DFT results

At the r²SCAN+rVV10 level, Pb2ZnTeO6 [Fm-3m] shows a volume of 12.7 Å³/atom.

At the DFT (PBE) level, Hf5Sn2S12 [C2/m] (no spin) shows a volume of 30.9 Å³/atom.

According to DFT-LDA, sphalerite (zinc sulphide) has a volume of 18.7 Å³/atom. Experimentally, it has a volume of 19.84 Å³/atom (diffraction).

At the r2SCAN meta-GGA level, YbBeO2 [I-42d] shows a volume of 10.4 Å³/atom.